Tables give the ionization potential of antimony as 831 kJ/mol.

The measured ionization potential of tellurium is 869 kJ/mol.